DFT results

crystal & symmetry & system & theory & remark & result & lab value \\
\hline
TiWC$_2$ & Pmm2 & - & revPBE & - & average DOS within approximately ±0.2 eV of the Fermi level 0.819 states/eV per atom; mean Fermi speed 2.662 10⁵ m/s & - \\
fluorite-type CuAl2 & Fm-3m & - & DFT (PBEsol) & - & average DOS within approximately ±0.2 eV of the Fermi level 0.280 states/eV per atom; mean Fermi speed 11.35 10⁵ m/s; direction-averaged Drude plasma frequency 8.050 eV; product of resistivity and electron mean free path, averaged over directions 9.138 10⁻¹⁶ Ω m² & - \\
body-centered tetragonal In & - & under 2 GPa pressure & DFT (LDA) & - & average DOS within approximately ±0.2 eV of the Fermi level 0.377 states/eV per atom; mean Fermi speed 16.68 10⁵ m/s & - \\
α-Ti & - & (0001)-plane biaxial strain: -1.6% & DFT (PBE) & - & average DOS within approximately ±0.2 eV of the Fermi level 1.093 states/eV per atom; mean Fermi speed 2.521 10⁵ m/s; direction-averaged Drude plasma frequency 3.742 eV; bare in-plane plasma frequency ω$_p$,ab 3.639 eV; c-axis Drude plasma frequency 3.941 eV; product of resistivity and electron mean free path, averaged over directions 11.94 10⁻¹⁶ Ω m² & unstrained Ti (P63/mmc): plasma energy 2.52 eV (Drude fit by eye to infrared optical constants) \\
HfSeTe & - & 2D form & DFT (PBEsol) & - & average DOS within approximately ±0.2 eV of the Fermi level 0.243 states/eV per atom & - \\
L12 TiPd3 & Pm-3m & +0.8% uniaxial strain along [001] & vdW-DF-cx & doubtful & average DOS within approximately ±0.2 eV of the Fermi level 0.351 states/eV per atom & - \\
Zn$_2$Ca & P6/mmm & (0001)-plane biaxial strain: +2% & rSCAN & - & average DOS within approximately ±0.2 eV of the Fermi level 0.608 states/eV per atom; mean Fermi speed 5.942 10⁵ m/s & - \\
Al$_3$Ni & P$\bar{6}$m2 & - & revPBE & - & average DOS within approximately ±0.2 eV of the Fermi level 0.416 states/eV per atom & - \\
B2 PdCu & Pm-3m & -1% uniaxial strain along [110] & DFT (LDA) & doubtful & average DOS within approximately ±0.2 eV of the Fermi level 0.705 states/eV per atom & - \\
CoTi2 & Fm-3m & - & DFT (PBEsol) & - & average DOS within approximately ±0.2 eV of the Fermi level 0.955 states/eV per atom; direction-averaged Drude plasma frequency 4.529 eV; product of resistivity and electron mean free path, averaged over directions 8.199 10⁻¹⁶ Ω m² & - \\
Ge$_3$C & P3m1 & (11$\bar{2}$0) facet, d$_{slab}$ = 9.0 Å & DFT (PBEsol) & - & average DOS within approximately ±0.2 eV of the Fermi level 0.191 states/eV per atom & - \\
TaNbN2 & P-6m2 & - & DFT (PBE) & doubtful & average DOS within approximately ±0.2 eV of the Fermi level 0.071 states/eV per atom & - \\
A15 Mo$_3$Ge & Pm$\bar{3}$n & - & DFT (PBEsol) & doubtful & average DOS within approximately ±0.2 eV of the Fermi level 0.439 states/eV per atom & - \\
Ga$_2$PAs & R$\bar{3}$m & - & DFT (LDA) & - & average DOS within approximately ±0.2 eV of the Fermi level 0.465 states/eV per atom; mean Fermi speed 8.389 10⁵ m/s & - \\
2H-Ag & - & +1.5% biaxial strain parallel to (0001), zero out-of-plane strain & SCC-DFTB (tight binding) & - & average DOS within approximately ±0.2 eV of the Fermi level 0.358 states/eV per atom; mean Fermi speed 11.11 10⁵ m/s; elastic strain energy 6.100 meV/atom; average in-plane stress (tensile positive) 3.291 GPa & - \\
CaF2-type Ga$_2$Pt & - & - & DFT (LDA) & - & average DOS within approximately ±0.2 eV of the Fermi level 0.383 states/eV per atom; mean Fermi speed 10.50 10⁵ m/s & - \\
CrTiH & Amm2 & (110) facet, d$_{slab}$ = 8.7 Å & DFT (PBE) & doubtful & average DOS within approximately ±0.2 eV of the Fermi level 0.860 states/eV per atom & - \\
Cr3Si-type V$_3$Ge & - & - & LDA (VWN) & - & average DOS within approximately ±0.2 eV of the Fermi level 1.512 states/eV per atom & - \\
Be & P6$_3$/mmc & under uniaxial strain of -1.2% in the [0001] direction & DFT (LDA) & - & average DOS within approximately ±0.2 eV of the Fermi level 0.062 states/eV per atom; direction-averaged Drude plasma frequency 5.809 eV; bare in-plane plasma frequency ω$_p$,ab 6.210 eV; c-axis Drude plasma frequency 4.911 eV; product of resistivity and electron mean free path, averaged over directions 18.30 10⁻¹⁶ Ω m²; basal-plane resistivity scaling figure of merit (ρ$_{0λ}$) 16.45 10⁻¹⁶ Ω m² & - \\
A7 Sb & - & under uniaxial strain of -1% in the [1$\bar{1}$00] direction & PBE+D3(BJ) & doubtful & average DOS within approximately ±0.2 eV of the Fermi level 0.099 states/eV per atom & - \\
β-AlCo & - & under 9 GPa pressure & DFT (PBEsol) & - & average DOS within approximately ±0.2 eV of the Fermi level 0.365 states/eV per atom; mean Fermi speed 3.087 10⁵ m/s; G$_{Hill}$ 136.2 GPa; E$_{VRH}$ 341.8 GPa; C11 356.9 GPa; C12 169.8 GPa & AlCo (B2, Pm-3m) at ambient pressure: Young's modulus 294 GPa \\
hcp Mg & P63/mmc & - & DFT (PBE) & - & average DOS within approximately ±0.2 eV of the Fermi level 0.422 states/eV per atom; G$_{Hill}$ 20.68 GPa; E$_{VRH}$ 51.64 GPa; C11 57.03 GPa; C12 18.82 GPa; C13 21.93 GPa & shear modulus 16.2 GPa (polycrystal, drawn, annealed), Young's modulus 44 GPa (tensile), C11 59.4 GPa (single crystal, 298 K), C12 26.12 GPa (hexagonal, single crystal, 298 K), C13 21.44 GPa (hcp, single crystal, 300 K) \\
MnP-type IrSi & - & - & PW91 & - & average DOS within approximately ±0.2 eV of the Fermi level 0.400 states/eV per atom & - \\
Cu$_2$Zn & I4/mmm & using the MgCu$_2$ cell parameters & DFT (PBEsol) & - & average DOS within approximately ±0.2 eV of the Fermi level 0.311 states/eV per atom & - \\